First-principles data

DFT-r2SCAN gives Ni₂Rh (Immm, orthorhombic) a ΔH_f of 0.0 eV per atom. DFT-r2SCAN gives Sc4C2Sb (Cmcm) a ΔH_f of -0.8 eV per atom. DFT-r2SCAN predicts that GdCmCd4 (P6/mmm) has a ΔH_f of -0.3 eV per atom. Measurements on Zn4La (Cmcm) find a formation enthalpy of -162 kJ/mol (at 298 K, by solution calorimetry in tin). PET-MAD-S 1.6 (machine-learned potential) gives Zn₄La (I4/mmm, tetragonal) a ΔH_f of -0.3 eV per atom. DFT-r2SCAN gives VRhSi (Pnma) a ΔH_f of -0.8 eV per atom. DFT-r2SCAN gives Be₃ZnSe₄ (Amm2, orthorhombic) a ΔH_f of -0.9 eV per atom. r²SCAN+U gives Mn₄O₃F₅ (Imm2, orthorhombic) a ΔH_f of -2.5 eV per atom. DFT-PBEsol predicts that WGeO₄ (P4̄2₁m, tetragonal) has a ΔH_f of -1.8 eV per atom.